First-principles data

- HgInTe2Br in No. 31: HSE06 with spin-orbit coupling HSE06 band-gap energy (SOC included) 1.30 eV, HSE06 spin splitting at the valence band maximum 84 meV, Rashba spin-orbit coupling parameter at the top of the valence band in HSE06 1.46 eV Å, HSE06 VB-edge uniaxial spin fraction 100 %, HSE06 overall share of valence-band-edge spins along a single axis 100 %, HSE06 spin splitting at the conduction band minimum 20 meV
- Tl2CdAs2Te5 in No. 160: HSE06 with spin-orbit coupling HSE06 band-gap energy (SOC included) 0.37 eV, HSE06 spin splitting at the valence band maximum 99 meV, HSE06 spin splitting at the conduction band minimum 16 meV, HSE06 Rashba coefficient αR at the CBM 0.89 eV Å, HSE06 single-axis weight of the spin polarisation at the bottom of the conduction band 50 %, overall single-axis fraction of the CBM spin texture (HSE06) 50 %
- TlGe3TeI5 in P3m1: HSE06 with spin-orbit coupling HSE06 band-gap energy (SOC included) 0.71 eV, HSE06 spin splitting at the valence band maximum 183 meV, HSE06 VB-edge uniaxial spin fraction 50 %, HSE06 overall share of valence-band-edge spins along a single axis 50 %, HSE06 spin splitting at the conduction band minimum 3 meV
- rhombohedral CsGeI3: HSE06 with spin-orbit coupling HSE06 band-gap energy (SOC included) 0.90 eV, HSE06 spin splitting at the valence band maximum 4 meV, Rashba spin-orbit coupling parameter at the top of the valence band in HSE06 0.39 eV Å, HSE06 VB-edge uniaxial spin fraction 50 %, HSE06 overall share of valence-band-edge spins along a single axis 50 %, energy of the split-off conduction band above the conduction band edge with the HSE06 hybrid functional 0.176 eV [experiment: band gap 1.6 eV]